Simulation summary

rev-vdW-DF2 run on MoNbS4 (space group #6) finished: mean atomic volume = 18.4 Å³ per atom
r²SCAN run on Pt2RhRu (space group #160) finished: mean atomic volume = 14.5 Å³ per atom
vdW-DF3-opt2 run on RhSn2 (space group I4/mcm) finished: mean atomic volume = 19.9 Å³ per atom; vs observed: volume = 19.25 Å³/atom (diffraction)
PBEsol+U run on ordered ZnSe0.25Te0.75 (space group #160) finished: mean atomic volume = 26.8 Å³ per atom
r²SCAN run on Zn3(BO3)2 (space group R-3c) finished: mean atomic volume = 11.5 Å³ per atom; vs observed: Zn3(BO3)2 (Cc): volume = 11.16 Å³/atom (diffraction)
HSEsol run on ReRh3As4 (space group #6) finished: mean atomic volume = 15.0 Å³ per atom
r²SCAN run on NiCr5S8 (space group P2/m) finished: mean atomic volume = 16.7 Å³ per atom
PBE+D3 run on B2 ScPt (space group Pm-3m) finished: mean atomic volume = 17.3 Å³ per atom; vs observed: volume = 17.48 Å³/atom (diffraction)
r²SCAN run on InTbSe2 (space group #166) finished: mean atomic volume = 28.7 Å³ per atom
GGA-PBEsol run on TiZr4C4 (space group #87) finished: mean atomic volume = 13.6 Å³ per atom
r2SCAN+U run on NaNiCrP2O8 (space group #8) finished: mean atomic volume = 10.8 Å³ per atom
r²SCAN run on GdAl (space group Pbcm) finished: mean atomic volume = 24.2 Å³ per atom
r²SCAN run on DyRhGe2 (space group Immm) finished: mean atomic volume = 18.7 Å³ per atom
DFT-LDA run on C3I3As3 (space group #167), P = 3 GPa finished: mean atomic volume = 24.1 Å³ per atom
r2SCAN+rVV10 run on RaSbO2At (space group #63) finished: mean atomic volume = 26.6 Å³ per atom
r2SCAN+rVV10 run on NpSbTe (space group #129) finished: mean atomic volume = 29.0 Å³ per atom